{"compound": "SrAg2SiSe4", "space_group": "I222", "method": "HSE06 + spin-orbit coupling", "undoped Seebeck coefficient at 600 K [uV/K]": -175, "undoped Seebeck coefficient at 900 K [uV/K]": -111}
{"compound": "cubic dilithium oxide", "space_group": "Fm-3m", "method": "r2SCANh", "enthalpy of formation [eV per atom]": -1.99, "experimental value": "formation enthalpy = -598 kJ/mol (298 K, Kubaschewski thermochemical tables)"}
{"compound": "orthorhombic dirubidium acetylide", "space_group": "Pnma", "method": "HSE06", "calculated E_g [eV]": 4.87}
{"compound": "cubic WV4Al", "space_group": "F-43m", "method": "AM05", "calculated E_g [eV]": 0.00}